Calculated properties

According to Boltzmann equation in r2SCAN, orthorhombic Cu2SiTe2Se [No. 36] has a relative coherence contribution to the lattice thermal conductivity at 300 K (BTE, r2SCAN) of 1.92 %, a max-to-min anisotropy ratio of the phonon thermal conductivity at 300 K from r²SCAN BTE calculations of 1.06, a minimum principal component of κ_ph(300 K) from the BTE at the r²SCAN level of 4.84 W m-1 K-1, an average frequency-normalised phonon broadening at 300 K at the r2SCAN level of 1.5 % and a lattice thermal conductivity (κ_xx + κ_yy + κ_zz)/3 at 300 K (r2SCAN, BTE) of 4.96 W m-1 K-1.
At the r2SCAN + SOC level, cubic La3Cu3Sb4 [No. 220] (remark: The undoped crystal's own electrons and holes change the coefficient by 10 μV/K or more up to 10¹⁹ per cm³ at 600 K and up to 10²⁰ at 900 K, and the second set's often at heavier doping and lower temperature too. Those values, of which some even have their sign reversed, hang on the gap, and on giving electrons and holes the same relaxation time. r2SCAN usually makes a gap too narrow. HSE06 gives these bands a gap of 0.40 eV) shows a thermopower of the undoped material at 300 K assuming DOS-proportional scattering of -525 μV/K, a thermopower of the undoped material at 600 K assuming DOS-proportional scattering of -283 μV/K and a thermopower of the undoped material at 900 K assuming DOS-proportional scattering of -196 μV/K.
According to r2SCAN+rVV10, Ni3In [Pm-3m] (+1% uniaxial strain along [110]) has a computed bandgap of 0.00 eV. In the lab, unstrained Ni3In (P63/mmc) shows a band gap of 0 eV (a metal, no gap).
At the r²SCAN level, monoclinic Y2V3Ni [No. 5] shows a ΔH_f of 0.09 eV per atom.
At the r²SCAN level, orthorhombic CaPdP2O7 [No. 74] shows a B_0 of 80 GPa.
At the r²SCAN level, tetragonal Ba2PdZn4Ga3 [No. 115] shows a hyperbolic bandwidth of 0.00 eV and a mean interband ε″ (800–2500 nm) of 35.
At the r2SCAN+rVV10 with HSE06 band edges level, Sb vacancy in Ga3AlSb4 [P-43m] (remark: further charges may be stable) shows a ZPL energy for electron capture by the -2 charge state of 0.55 eV, a relaxation energy for electron capture in charge state -2 of 0.30 eV, an average phonon energy ⟨ħω⟩ for electron trapping at a defect of charge -2 of 17 meV, a Huang–Rhys factor S (lower bound, electron capture, q = -2) of 17.5 and a classical CC-diagram barrier to nonradiative electron trapping by a defect of charge -2 of 0.05 eV.
According to HSE, hexagonal SnZnS2 [No. 186] (constrained to the SnZnSe2 lattice) has a computed bandgap of 1.60 eV.